La4MgRh (F-43m); DFT-r2SCAN; atomic volume 31.1 Å3/atom
monoclinic K₂Mo₃O₁₀ (dipotassium trimolybdate) (C2/c); PBE+D3; atomic volume 16.4 Å3/atom; vs experiment: volume 16.02 Å³/atom (diffraction)